Compound  Symmetry  Case  Method  Remark  Result  experiment
Cu4ZnGa3  R-3m, No. 166  -  r²SCAN  -  calculated band gap 0.0 eV  -
Fe4Co  C2/m, No. 12  -  r²SCAN  -  states at the Fermi level 0.44 per eV per atom  -
C18H28CuN6O10  P-1, No. 2  -  r²SCAN+rVV10  -  energy above hull 254 meV/atom; cohesive energy 4.56 eV/atom; density 1.65 g/cm³  -
ScIn2  Cmmm  -  r²SCAN  -  reflectance (450 nm) 59 %; reflectance (550 nm) 59 %; reflectance (633 nm) 62 %; reflectance (650 nm) 62 %  -
C2H6Zn  P21/c  at 2 GPa  HSE06+D3  -  lattice constant a 3.725 Å; lattice constant c 7.067 Å; density 2.081 g/cm³; mean distance to the nearest neighbour 1.184 Å; shortest distance from C to its first shell of neighbours 1.090 Å; longest distance from C to its first shell of neighbours 1.092 Å  C2H6Zn (P21/c): a = 7.457 Å (single crystal, 150 K, single-crystal X-ray diffraction, on the paper's own axes)
rutile TiO2  -  Au hopping between interstitial positions, q = +1  r²SCAN  -  migration barrier (along [0 0 1]) 0.70 eV; upper bound on the migration barrier (in all three dimensions) 0.98 eV  -
Ba2CaAg2CuF14  C2/c  -  r²SCAN  -  mean electron mass 44.00 m_e  -
AgBSe2  C2/c  -  r²SCAN shifted to the HSE06 gap  -  calculated onset above band gap 0.54 eV; onset of direct absorption at 10 per μm 2.76 eV; direct absorption at 589 nm 0.00 per μm; efficiency of an ideal solar cell 0.5 μm thick by direct absorption 12.7 %  -
Ag7NbS6  Pc, No. 7  -  r²SCAN shifted to the HSE06 gap  -  refractive index at 589 nm (along b) 3.16; refractive index at 589 nm (nearly perpendicular to the bc plane) 3.20; refractive index at 589 nm (at 6° from c) 3.22  -
TaNb2WS8  R3m, No. 160  Br at the S position (Br_S) (site 5 of 8), 1 out of 24  HSE06+D3(BJ)  -  substitution energy -0.1 eV  -
Ni3C  P6322, No. 182  biaxial ε∥ = +1.5%, (10-10) plane  PET-MAD-S 1.6 (machine-learned potential)  -  energy relative to the unstrained cell 3.673 meV/atom; mean in-plane stress, positive in tension 4.123 GPa  -
MgSiXe4F14  I4, No. 79  -  r²SCAN+rVV10  -  net moment 0.0 μB/atom  -
YNbO4  P2/c  -  r²SCAN  -  calculated band gap 3.9 eV  YNbO4 (monoclinic fergusonite, C2/c): band gap = 4.56 eV (powder, 300 K, diffuse reflectance)
Nb2CoAs  P21/m, No. 11  -  r²SCAN  -  elastic constant (C44) 137 GPa; elastic constant (C55) 88.6 GPa; elastic constant (C66) 107 GPa; elastic constant (C15) -22.4 GPa; elastic constant (C25) 4.1 GPa; elastic constant (C35) -23.6 GPa  -
YbTe  Fm-3m  -  revPBE+D3  -  isotropic shear modulus 32.2 GPa; isotropic Young's modulus 77.8 GPa; isotropic Poisson's ratio 0.206; elastic constant C11 131 GPa; elastic constant C12 0.8 GPa; elastic constant C13 0.8 GPa  -
Ba2Au2SnAs  P-6m2, No. 187  -  MACE-MPA-0 (machine-learned potential)  -  elastic constant C44 22.36 GPa; Poisson's ratio (Hill average) 0.265; longitudinal speed of sound in a polycrystal 3.001 km/s; transverse speed of sound in a polycrystal 1.696 km/s; elastic Debye temperature 179.8 K  -
Cs2OsCl6  I4/mmm, No. 139  -  r²SCAN+rVV10  -  mean Bader charge (Cs) 0.87 e; mean Bader charge (Os) 1.52 e; mean Bader charge (Cl) -0.54 e  -
Fm-3m Rb2S(110) on P21/m ZrSe3(001)  -  -  r²SCAN+rVV10  -  work of separation 0.37 J/m²; shortest distance across 3.48 Å; interface dipole -1.20 eV  -
Sr6Pt(CN2)2N3  P21212, No. 18  -  r²SCAN shifted to the HSE06 gap  -  refractive index at long wavelengths 2.41; electronic permittivity 5.81; refractive index at 589 nm 2.67; birefringence at long wavelengths 0.373; birefringence at 589 nm 1.023; onset of direct absorption at 1 per μm 1.11 eV  -
SrCuS2O6  P21, No. 4  -  r²SCAN  -  largest atomic moment 0.49 μB; magnetisation 0.00 T; lead of parallel spins over the best other order -5 meV per magnetic atom  -
chalcopyrite In0.5Al0.5As  I-42d, No. 122  -  HSE06 + SOC  -  undoped Seebeck coefficient (a, 900 K) -600 μV/K; undoped Seebeck coefficient (c, 900 K) -573 μV/K  -
Sc6SbAs2S3  C2/m, No. 12  -  r²SCAN  -  electrons per atom (filled shells, Sc 3d) 1.9; band centre from the Fermi level (filled shells, Sc 3d) -3.27 eV; electrons per atom (filled shells, Sb 5s) 1.5; band centre from the Fermi level (filled shells, Sb 5s) -10.04 eV; electrons per atom (filled shells, Sb 5p) 4.0; band centre from the Fermi level (filled shells, Sb 5p) -2.97 eV  -
NaV(HPO4)2  C2/c, No. 15  -  r²SCAN+U  -  hole mass (along c) 6.6 m_e  -
lead (111) deposited on strontium orthotitanate (001)  -  -  r²SCAN+rVV10 with HSE06 band edges  -  electron barrier 0.90 eV  -
CrV2Te4  C2/m  -  r²SCAN + SOC  -  orbital moments (spins along b, V) -0.023 μB  -
Rh3Ir2Pd  P4/mmm, No. 123  -  r²SCAN  -  field gradient Vzz (Pd) 1.60 ×10²¹ V/m²; field gradient's asymmetry (Pd) 0.00; quadrupole coupling size (Pd) 25.5 MHz; highest NQR line (Pd) 7.66 MHz  -
BaCuScTe3  Cmcm, No. 63  (130) facet, terminated by Cu over Ba  r²SCAN+rVV10  -  tensile surface stress averaged over directions 0.6 N/m  -
Lu2MnCo2  Immm  on the lattice of Y2MnCo2  PBEsol+DMFT  -  largest lasting moment of a d shell in the paramagnet 2.925 μB; largest instantaneous moment of a d shell 3.242 μB  -
Ba2NiTeO6  Fm-3m, No. 225  -  HSE06  -  calculated band gap 3.4 eV  -
La2MgPt4Si3  P-4m2  (001) surface, ending in MgSi over Pt  r²SCAN  -  work function 3.1 eV  -
beryllium (0001) deposited on boron phosphide (110)  -  -  r²SCAN+rVV10  this method failed its lab check  work of separation 1.91 J/m²; work of adhesion (at most twice the metal's surface energy) 1.91 J/m²; contact angle 92 degrees  -
CaCuF6  C2/m  -  MS-PBEl  -  density of states within about 0.2 eV of the Fermi level 0.226 states/eV per atom; spin polarisation near the Fermi level 99.99 %; largest spin moment on one atom 0.619 μB  -